DFT results

With r2SCAN meta-GGA, we obtain for Ag2SO4 (space group Fd-3m) a maximum acousto-optic figure of merit M2 for longitudinal waves of 1.58 10⁻¹⁵ s³/kg, a highest value of the Brillouin figure n⁷p²/(ρv) of 20.3 10⁻⁹ m² s/kg, a dn_avg/dP of 2.65 10⁻³ per GPa and a stress-optical constant C_max of 16.56 per TPa. With r2SCAN meta-GGA, we obtain for MgV2Ir3Sb3 (space group Cc) a valence-band hole effective mass at an angle of 8° to the reciprocal axis c* of 0.96 m₀, a hole eff. mass (8° from a) of 4.7 m₀ and a mh* (∥ b) of 6.6 m₀. With r2SCAN meta-GGA, we obtain for AgMn2S4 (space group P2/m) a fractional change in magnetic moment per fractional change in volume of 0.16 and a hydrostatic bulk modulus of 44.0 GPa. Calculations on MgIn2SiN4 (space group I-42m) (biaxial ε∥ = +0.8%, (001) plane) with HSE12 yield a calculated E_gap of 2.82 eV. With HSE06 with spin–orbit coupling, we obtain for electrons as charge carriers in α-AgSbS2 (space group C2/c) a thermopower at 300 K for a doping level of 1e+18 cm⁻³ of -522 uV/K, a thermopower at 300 K for a doping level of 1e+19 cm⁻³ of -326 uV/K, a thermopower at 300 K for a doping level of 1e+20 cm⁻³ of -149 uV/K and a thermopower at 300 K for a doping level of 1e+21 cm⁻³ of -19 uV/K. Calculations on hcp Gd (space group P63/mmc) with r2SCAN meta-GGA yield a C33 of 78.7 GPa, a C44 of 22.9 GPa and a C66 of 24.8 GPa. As measured, Gd (P63/mmc) has a C33 of 71.23 GPa (quoted from Palmer) and a C44 of 20.8 GPa (single crystal). With DFT-LDA, we obtain for CsRbGeCl3Br (space group Amm2) (remark: doubtful: it includes the strain energy of another functional's geometry) a formation enthalpy of -1.79 eV atom⁻¹. Calculations on Cr3Ge on top of Ge(110) with r2SCAN meta-GGA yield an interface energy E_int of 1.59 J m⁻².